Simulation summary

crystal; space group; system; functional; remark; result; experiment
Ag2CdSiTeS3; Cm; -; r2SCAN; -; "Fröhlich α (electrons) 0.496; e⁻ polaron binding energy 14 meV; electron polaron mass 0.21 mₑ; αh 1.07; E_bind of the hole polaron 30 meV; polaron-renormalised hole mass 1.0 mₑ"; -
monoclinic K2LaPuO4; P2/m, monoclinic; -; r²SCAN+U; -; "potassium 3p occupation number per atom 5.9; occupied K 3p band centre relative to the VBM -14.82 eV; lanthanum 5d occupation number per atom 1.2; occupied La 5d band centre relative to the VBM -3.92 eV; lanthanum 4f occupation number per atom 0.2; occupied La 4f band centre relative to the VBM -3.11 eV"; -
hexagonal cerium phosphate; P6222, hexagonal; -; r²SCAN+U; -; "modulus of rigidity (G) 48.5 GPa; elastic modulus 125 GPa; Poisson's ratio (μ) 0.29; D_calc 4.08 g/cm3; bulk modulus B 99.6 GPa; universal anisotropy index A^U 0.33"; "density 4.19 g/cm³ (hexagonal); CePO4 (P21/c): shear modulus 58 GPa (polycrystal), Young's modulus 150 GPa (polycrystal), bulk modulus 121 GPa (polycrystal)"
tetragonal DyIrSi3; I4mm, tetragonal; hole carriers; r²SCAN with spin–orbit coupling; The undoped crystal's own electrons and holes change the coefficient by 10 μV/K or more up to 10²¹ per cm³ at 300 K, up to 10²¹ at 600 K and up to 10²¹ at 900 K, and the second set's often at heavier doping and lower temperature too. Those values hang on the overlap, and on giving electrons and holes the same relaxation time. In the DFT code and without spin-orbit coupling, HSE06 gives these bands no gap; "thermopower S with 1e+18 carriers/cm³ at 600 K 3 uV/K; thermopower S with 1e+19 carriers/cm³ at 600 K 4 uV/K; thermopower S with 1e+20 carriers/cm³ at 600 K 4 uV/K; thermopower S with 1e+21 carriers/cm³ at 600 K 4 uV/K"; -
CuAu-I ordered InGaAs2; P-4m2; Te on As's site next to a vacancy of Ga, an ordered alloy; HSE06; -; "μ_spin(q = -1) 1 μ_B; μ_spin(q = -2) 0 μ_B"; -
monoclinic CsC2AsH6Se2; C2/c, monoclinic; -; r2SCAN; -; splitting of the top two valence bands 0.04 eV; -
monoclinic CsMgAs; C2/m, monoclinic; -; PBEsol; -; calculated E_gap 0.64 eV; -
Fr3WF8; I-42m; -; r²SCAN+U; -; "energy above the convex hull 0.0 meV atom⁻¹; D_calc 6.85 g/cm3"; -
LaIn5Al; P4/mmm; -; r2SCAN; -; ρλ product along the least favorable axis 13.3 ×10⁻¹⁶ Ω m²; -
triclinic Sn2(SO4)3; P-1, triclinic; N dopant on an O site, Wyckoff position 2i (0.31, 0.77, 0.03), at the chemical potential limit that most favours the defect; r²SCAN+rVV10 with HSE06 band edges; -; formation energy (EF = Eg/2) 2.48 eV; -
orthorhombic Tm2Ru3Ge5; Ibam, orthorhombic; (010)-oriented surface; r2SCAN; -; surface formation energy 1.39 J/m2; -
rhombohedral Hf2ZrZn9; R-3m, rhombohedral; -; r2SCAN; -; "Hf-5d N(EF) per eV per Hf atom 1.22; Zr-4d N(EF) per eV per Zr atom 1.51; Zn-3d N(EF) per eV per Zn atom 0.015"; -
monoclinic Na2CoPt2O6; C2/m, monoclinic; -; r²SCAN+U; -; "Co spin moment magnitude (with SOC) 2.59 μ_B; total ms (with SOC) 3.00 μB per formula unit"; -
monoclinic CaGe3S4; Pm, monoclinic; (010) biaxial strain, ε = +2.4%; GW (G0W0@r²SCAN); -; calculated smallest direct gap 1.198 eV; -
α-potassium erbium tungstate; -; (021)-oriented surface, outermost layer O (out of 3 O), subsurface O, K, 2 O (out of 3 O) and W2O; r2SCAN; -; outward relaxation of surface O atoms relative to the slab center 0.08 Å; -
monoclinic TeAsI; P21/m, monoclinic; (100) biaxial strain, ε = -1.2%; evGW@r²SCAN; -; calculated E_gap 1.41 eV; -
orthorhombic Cs2TiTe3; Cmcm, orthorhombic; -; r²SCAN+rVV10; -; "tellurium 5p occupation number per atom 4.8; occupied Te 5p band centre relative to the VBM -1.88 eV"; -
rhombohedral Ta2Cr2C3; R-3m, rhombohedral; -; r2SCAN; -; E_form -0.37 eV/atom; -
ZnAlPS; R3m; (11-20) surface, 17.2 Å film; PBEsol; -; surface ionization potential (IP) 5.80 eV; -
orthorhombic LiBaAuSe2; Cmme, orthorhombic; -; r²SCAN+rVV10 shifted to the HSE06 gap; -; "refractive index n along [100] at λ = 589 nm 2.91; real part of the refractive index for E ∥ b at 589 nm 2.99; nc(589 nm) 2.80"; -
Ni2CoBr6; C2/m; -; r²SCAN+U+rVV10; -; volume per atom 24.0 Å³ per atom; -
Ra2PtAmO6; Fm-3m; -; r2SCAN; -; "energy of cohesion 5.14 eV/atom; D_calc 10.71 g/cm3"; -
P4mm BaTiO3(100) on Fd-3m ZnAl2O4(100); -; -; r²SCAN+rVV10; -; "minimum interfacial distance 1.76 Å; dipole-induced potential shift at the interface 0.0600 eV"; -
tetragonal Pd12Sn3Te; P4/mmm, tetragonal; -; r2SCAN; -; "real dielectric function ε1(633 nm) -5.6; imaginary part of the dielectric function at 633 nm 34"; -
orthorhombic Sc5TiRh6; Cmmm, orthorhombic; -; r2SCAN; -; E_form -1.02 eV/atom; -
orthorhombic Sc6Ru5As; Immm, orthorhombic; -; r2SCAN; -; "ε2^inter(0.5 eV) 82; ε2^inter(0.75 eV) 60; ε2^inter(1 eV) 38; ε2^inter(1.25 eV) 26; ε2^inter(1.5 eV) 20; ε2^inter(2 eV) 14"; -
monoclinic La2(CN2)3; C2/m, monoclinic; -; r2SCAN; -; "smallest commensurate supercell area on Si(111) with at most 2% strain 154 Å²; lattice mismatch strain with Si(111) at the best simple match 4.8 %"; -
Ca5Zn2Ga; I4/mcm; -; r2SCAN; -; "modulus of rigidity (G) 17.2 GPa; elastic modulus 43.8 GPa; Poisson's ratio (μ) 0.27; D_calc 2.86 g/cm3; bulk modulus B 31.7 GPa; universal anisotropy index A^U 1.0"; -
tetragonal USbTe; P4/nmm, tetragonal; -; r2SCAN; -; E_form -0.96 eV/atom; -
hexagonal HgNi4O5; P63/mmc, hexagonal; -; r²SCAN+U; -; volume per atom 10.5 Å³ per atom; -
orthorhombic TlCuThSe3; Cmcm, orthorhombic; Pb dopant on a Tl site, growth conditions giving the lowest defect formation energy; r²SCAN+rVV10 with HSE06 band edges; -; "energy of formation for net charge +1 with the electron chemical potential at the VBM -0.41 eV; energy of formation for net charge -1 with the electron chemical potential at the VBM 3.33 eV"; -
orthorhombic VCr2C2; Cmcm, orthorhombic; -; r2SCAN; -; density of states at the Fermi level 0.60 per eV per atom; -